DFT results

Task: estimate the r2SCAN meta-GGA result for Si₂O₃F₂ (I4̄2d).
Answer: D_calc 1.32 g/cm3, energy above the convex hull of competing phases 26 meV atom⁻¹ and atomization energy per atom 5.93 eV atom⁻¹

Task: estimate the DFT (PBEsol) result for Al₂SbP (R3̄m).
Answer: phonon-limited in-plane resistivity ρ_ab at 300 K 17.84 μΩ cm, phonon-limited resistivity along the c axis at 300 K 19.88 μΩ cm, electron-phonon coupling constant λ 0.779 and 300 K electron mean free path 6.944 nm

Q: What does r2SCAN+rVV10 give for Nb₂Br₇F₃ (P1̄)?
A: The net magnetization is 0.00 Bohr magnetons per atom.

Q: What does DFT (PBEsol) give for ZrF₂ (I4/mmm)?
A: The ρλ figure of merit for basal-plane transport is 25.22 10⁻¹⁶ Ω m² and the ρλ along the c-axis is 6.249 10⁻¹⁶ Ω m².

Q: What does PBEsol0 give for zinc-blende CdTe (at a pressure of 2 GPa)?
A: The theoretical E_g^dir is 2.178 eV.
In the lab, CdTe (sphalerite, F-43m) at ambient pressure shows a band gap of 1.5 eV (at Γ).

Task: estimate the r2SCAN+rVV10 result for ErLiSe₂ (R3̄m) (remark: 4f moments left out).
Answer: net magnetization 0.00 Bohr magnetons per atom

Task: estimate the PBEsol with the coupling to phonons result for PbCuY (P6₃mc).
Answer: Sommerfeld coefficient 1.09 mJ/(mol K²)

Q: What does r2SCAN meta-GGA give for Ir₃TaB (Pm3̄m)?
A: The atomic volume is 13.9 Å^3/atom.

Q: What does DFT (PBE) give for InPd₂Gd (Fm3̄m)?
A: The largest atom-resolved magnetic moment is 6.97 μ_B, the spontaneous magnetization is 0.00 T, the Fermi-level spin polarization magnitude is 0.0 % and the energetic preference for ferromagnetism over the lowest-lying alternative ordering is -5 meV per magnetic atom.

Q: What does r2SCAN+D4 give for Zn2SeCl2 (I-4m2) (remark: or more)?
A: The highest hole effective mass in any crystal direction is 50 m_e.

Q: What does r2SCAN+rVV10 give for LiCu₃BeBF₁₂ (P1)?
A: The largest atom-resolved magnetic moment is 0.77 μ_B and the spontaneous magnetization is 0.00 T.

Q: What does r2SCAN meta-GGA give for Pb₂Rh (Fm3̄m)?
A: The ΔH_f is -0.10 eV atom⁻¹.

Task: estimate the DFT (PBE) result for Pd₃Ca (Pm3̄m).
Answer: net magnetization 0.00 Bohr magnetons per atom

Q: What does r2SCAN0 give for CaSiF₆ (Fm3̄m)?
A: The theoretical energy gap is 11.04 eV.

Task: estimate the r2SCAN meta-GGA result for Pd3B (Pnma).
Answer: majority-minus-minority spin polarisation of the current 0.0 %, lowest intraband plasma frequency over all polarization directions 3.60 eV, maximum directional plasma frequency ω_p,max 4.85 eV, electron mean free path–resistivity product λρ_0 13.8 10⁻¹⁶ Ω m², minimum ρλ over the transport axes 12.0 10⁻¹⁶ Ω m² and resistivity × electron MFP, worst axis 19.4 10⁻¹⁶ Ω m²

Task: estimate the HSE06 hybrid DFT result for Pb₂SSe(100) surface (P4/nmm) (film thickness 4.3 Å).
Answer: theoretical energy gap 2.24 eV
In experiments on bulk PbS0.5Se0.5 (alloy, Fm-3m), the band gap is 0.33 eV (300 K).

Q: What does DFT (PBE) give for In2SbAs (P3m1)?
A: The lowest zone-center optical phonon frequency (negative if imaginary) is 33.28 cm^-1.

Q: What does PBEsol+DMFT at 600 K, paramagnetic give for MnSbF₈ (C2/c) (double counting: following, kelvin: 600)?
A: The theoretical paramagnetic-phase band gap from dynamical mean-field theory is 3.7 eV, the maximum persistent local magnetic moment along one axis in the paramagnetic state (DMFT) is 3.9 μ_B and the maximum root-mean-square z component of the instantaneous local moment in DMFT is 3.98 μ_B.

Task: estimate the PET-OMat-S (machine-learned potential) result for RuIrCuAl (P4mm).
Answer: lowest zone-center optical phonon frequency (negative if imaginary) 145.9 cm^-1

Q: What does PET-OMAD-S (machine-learned potential) give for TaNbP2 (Pc)?
A: The ΔH_f is -1.07 eV atom⁻¹.

Q: What does r2SCAN+rVV10 give for ThPbF₆ (C2)?
A: The net magnetization is 0.00 Bohr magnetons per atom.

Task: estimate the r2SCAN+rVV10 result for AlFrHBr₃ (Pnma).
Answer: D_calc 3.97 g/cm3 and energy above the convex hull of competing phases 20 meV atom⁻¹

Task: estimate the r2SCAN+rVV10 result for LaYO2Br2 (P4mm).
Answer: self-trapping energy E_ST of a hole 0.30 eV and STH level depth 1.27 eV

Task: estimate the DFT (PBEsol) result for TiS (P6₃/mmc).
Answer: atomic volume 14.3 Å^3/atom
Measurements on it find a volume of 15.18 Å³/atom (diffraction).